Calculated properties

According to HSE06+D3, NiCl2 (space group No. 164) has a calculated least direct gap of 4.36 eV, a density of 3.67 g/cm³ and an energy above competing phases of -440 meV/atom. As measured, NiCl2 (R-3m) has a band gap of 4.7 eV (single crystal, 100 K, photoconductivity) and a density of 3.55 g/cm³.

According to r2SCAN+U, MgV4O8 (space group C2) has a mean Bader basin volume (Mg) of 5.4 Å³, a mean Bader basin volume (V) of 7.4 Å³ and a mean Bader basin volume (O) of 13.8 Å³.

At the PET-OMat-S (machine-learned potential) level, Mn3Fe6SiGe2 (space group No. 71) shows a shear modulus (Hill average) of 108.6 GPa, a Young's modulus (Hill average) of 285.1 GPa, a highest zone-centre vibration of the computed cell of 348.7 cm⁻¹, an energy of mixing from MnFe2Si and MnFe2Ge in the Fm-3m structure of 2.582 meV/atom, a Poisson's ratio (Hill average) of 0.313 and a longitudinal speed of sound in a polycrystal of 6.947 km/s.

At the HSE06+SOC level, holes in Mg2TiSnO6 (space group No. 146) shows a highest power factor over relaxation time (300 K) of 30 ×10¹⁰ W/(m K² s), a highest power factor over relaxation time (600 K) of 43 ×10¹⁰ W/(m K² s) and a highest power factor over relaxation time (900 K) of 44 ×10¹⁰ W/(m K² s).

According to r2SCAN+rVV10, Be3Sb2P4 (space group No. 12) has a formation energy of -0.23 eV per atom.

At the DFT (r2SCAN) level, Al2SbP (space group No. 122) (remark: signs depend on the cell's orientation) shows a second-harmonic coefficient (d14) of -28.9 pm/V.

At the DFT (r2SCAN) level, FePd8 (space group No. 139) (remark: metallic, and in good metals electrons carry most of the heat) shows an electronic thermal conductivity by Wiedemann Franz at 300 K (PBEsol) of 120 W/(m K), a bulk over shear modulus of 2.87, a longitudinal sound speed of 4.89 km/s, a transverse sound speed of 2.38 km/s, a mean sound speed of 2.68 km/s, a Debye temperature of 325 K and a minimum lattice thermal conductivity of 0.90 W/(m K).

According to DFT (r2SCAN), MnNiGe (space group No. 189) has a mean Bader basin volume (Mn) of 11.4 Å³, a mean Bader basin volume (Ni) of 12.5 Å³ and a mean Bader basin volume (Ge) of 15.8 Å³.

According to LAK, Ni2In-type MnPtGa has a volume of 15.8 Å³ per atom. In the lab, it shows a volume of 15.08 Å³/atom (diffraction).

At the DFT (r2SCAN) level, Y4SbP2Se (space group No. 10) (cell parameters taken from Y4AsP2Se) (remark: without LO-TO splitting) shows a highest zone-center phonon of 317 cm⁻¹.

According to DFT (r2SCAN), Rb2CrO4 (space group No. 62) has a vibrational free energy (50 K) of 59 meV/atom, a vibrational free energy (100 K) of 54 meV/atom, a vibrational free energy (200 K) of 35 meV/atom, a vibrational free energy (298 K) of 8 meV/atom, a vibrational free energy (600 K) of -113 meV/atom and a vibrational free energy (1000 K) of -328 meV/atom.

At the r2SCAN+D3(BJ) level, BSeF (space group No. 38) (cell parameters taken from BSF) shows a lowest optical phonon at the zone centre (negative if imaginary) of 94.93 cm⁻¹.

According to r2SCAN+rVV10, PrIn2Cl5 (space group No. 62) has an elastic constant (C11) of 33.3 GPa, an elastic constant (C12) of 17.8 GPa, an elastic constant (C13) of 14.0 GPa, an elastic constant (C22) of 50.8 GPa, an elastic constant (C23) of 25.3 GPa and an elastic constant (C33) of 32.4 GPa.

At the r2SCAN+U level, Zn4TiO5 (space group No. 2) shows a volume of 11.5 Å³ per atom.

According to hybrid DFT (HSE06), fergusonite LaNbO4 (space group C2/c) has a calculated least direct gap of 5.43 eV and a calculated band gap with spin-orbit coupling of 5.37 eV. Experimentally, it has a band gap of 4.35 eV (monoclinic fergusonite, powder, UV-vis diffuse reflectance).

At the HSE06+SOC level, WAlB MAB phase shows a undoped Seebeck coefficient (a, 300 K) of -13 μV/K, a undoped Seebeck coefficient (a, 600 K) of -20 μV/K, a undoped Seebeck coefficient (a, 900 K) of -19 μV/K, a undoped Seebeck coefficient (b, 300 K) of -37 μV/K, a undoped Seebeck coefficient (b, 600 K) of -61 μV/K and a undoped Seebeck coefficient (b, 900 K) of -75 μV/K.

At the DFT (r2SCAN) level, Ag2GaAlO4 (space group No. 82) (remark: signs depend on the cell's orientation) shows an electrons' part of the Pockels coefficient (r63) of 5.42 pm/V, an electrons' part of the Pockels coefficient (r41) of 5.64 pm/V, an electrons' part of the Pockels coefficient (r13) of 0.33 pm/V and an electrons' part of the Pockels coefficient (r51) of 0.34 pm/V.

At the DFT (r2SCAN) level, a (111)-oriented surface of SrIr2B2 (space group No. 70) (terminated by Sr over B) shows a work function of 2.77 eV.

According to r2SCAN+rVV10, a-Al0.49Si0.28Hf0.23O0.823N0.621 (remark: a learned potential made the glass) has a harmonic heat capacity (500 K) of 0.602 J/(g K) and a harmonic heat capacity (600 K) of 0.635 J/(g K).

At the r2SCAN+rVV10 with HSE06 band edges level, a missing Se atom in Rb2AgAs3Se6 (space group No. 14) (Wyckoff 4e, fractional coordinates (0.25, 0.58, 0.96), defect formation energy minimized over allowed chemical potentials) (remark: further charges may be stable) shows a formation energy with Fermi level in mid gap of 0.72 eV.

At the DFT (r2SCAN) level, Sr2Pd4InGa3 (space group P-4m2) shows a volume of 20.7 Å³ per atom.

At the DFT (r2SCAN) level, Sr2Pd4Bi3 (space group No. 64) shows a states at Fermi level with spin-orbit coupling of 0.35 per eV per atom.

At the hybrid DFT (HSE06) level, substitutional S on the F site in ZnPdF6 (space group No. 148) shows a transition level above valence band (+2/+1) of 1.03 eV, a transition level below conduction band (+2/+1) of 2.83 eV, a transition level above valence band (+1/0) of 1.68 eV and a transition level below conduction band (+1/0) of 2.18 eV.

At the r2SCAN+rVV10 level, the (0001) surface of Pr3TiSb5 (space group P63/mcm) (ending in half a plane of TiSb2 over Pr3Sb3) shows a surface energy of 1.04 J/m².